Simulation summary

With DFT (r2SCAN), we obtain for Cs2KFeF6 (Fm-3m) a band gap of the r2SCAN run from which G0W0 starts of 2.85 eV.
Calculations on a two-dimensional (2D) nanosheet of 2H-WTe₂ (3 layers) with rev-vdW-DF2 yield a cleavage energy of 0.38 J/m².
Calculations on Co₃RhN (No. 221) with r2SCAN yield a largest atomic moment of 1.79 μB, a magnetisation of 1.44 T, a size of the spin polarisation at Fermi level of 85 % and a lead of parallel spins over the best other order of 86 meV per magnetic atom.
In experiments on CaMg2Sb2 (P-3m1) at ambient pressure, the volume is 28.51 Å³/atom (diffraction). With LDA, we obtain for CaMg₂Sb₂ (No. 164) (at 3 GPa) a volume of 25.6 Å³ per atom.